Calculated properties

| Formula | Symmetry | System | Method | Calculated band gap [eV] | measured |
|---|---|---|---|---|---|
| MgGeP2 | Pmc21 | - | HSE06 | 1.13 | MgGeP2 (sphalerite, F-43m): band gap = 2.0 eV |
| PbI₂ | Fm3̄m, #225 | - | r²SCAN+rVV10 | 1.95 | PbI2 (P-3m1): band gap = 2.32 eV (298 K, direct) |
| Li₄ScSeBr₅ | C2/m, #12 | - | r2SCAN | 2.58 | - |
| w-BN | P63mc | +1% biaxial strain in the (10-10) plane | HSE06@PBE | 6.54 | unstrained BN (hexagonal, P63/mmc): band gap = 6.4 eV (approximate) |
| rock-salt TiN | Fm3̄m, #225 | uniaxial [110] strain of -1.2% | PBE | 0.00 | unstrained TiN (rock-salt (B1), Fm-3m): band gap = 0 eV (a metal, no gap) |
| Lu₃ScBi₄ | Pm3̄m, #221 | - | r2SCAN | 0.00 | - |
| K2CrMnP2 | Pccm | - | r2SCAN | 0.00 | - |
| ordered Mo₀.₅W₀.₅O₃ | P4mm, #99 | uniaxial [100] strain of -1.5% | HSE06@PBE | 1.80 | - |
| α-SnO | P4/nmm, #129 | - | vdW-DF-cx | 0.00 | band gap = 0.7 eV |
| LiBaPb₂MgF₉ | Cm, #8 | - | an optimally tuned hybrid with spin-orbit coupling | 7.66 | - |
| L12 ScAl₃ | - | (111) face, slab thickness = 11.8 Å | r2SCAN | 0.00 | - |
| NbO₂Br | Ama2, #40 | - | an optimally tuned hybrid with spin-orbit coupling | 3.56 | - |
| K3Na3H2Te2 | R-3m | - | HSE06 | 3.46 | - |
| EuBi3 | P4/mmm | +1.5% biaxial strain in the (001) plane | AM05+U | 0.00 | - |
| Cu₂O | Pn3̄m, #224 | - | GW (G0W0 from LDA) | 1.40 | band gap = 2.2 eV (0 K) |
| α-KHF2 | I4/mcm | - | HSE06 | 9.40 | - |
| Sr₄SiI₄ | C2/m, #12 | NM calculation | r²SCAN+rVV10 | 0.64 | - |
| Ba₂HfGeO₆ | Fm3̄m, #225 | - | r2SCAN | 4.67 | - |
| La2ZrSeS4 | Pbam | - | r²SCAN+rVV10 | 0.30 | - |
| BaAlGeH | P3m1, #156 | (0001) plane strained biaxially by +1% | HSE06@PBE | 1.11 | - |
| NaNbCl₆ | R3, #146 | start: r²SCAN | GW (G0W0 from r²SCAN) | 4.50 | - |
| ordered In₀.₅Al₀.₅N | R3̄m, #166 | - | PBEsol | 1.91 | In0.5Al0.5N (alloy, wurtzite, P63mc): optical gap = 2.56 eV (film, sputtered on sapphire, degenerate n-type 10^20-10^21 cm-3, Burstein-Moss shifted) |
| Ca₃La₄Cr₂N₈ | C2/m, #12 | - | r2SCAN | 0.00 | - |
| AgBiTe2 | R-3m | - | r2SCAN | 0.12 | AgBiTe2 (rocksalt (B1), Fm-3m): band gap = 0.3 eV |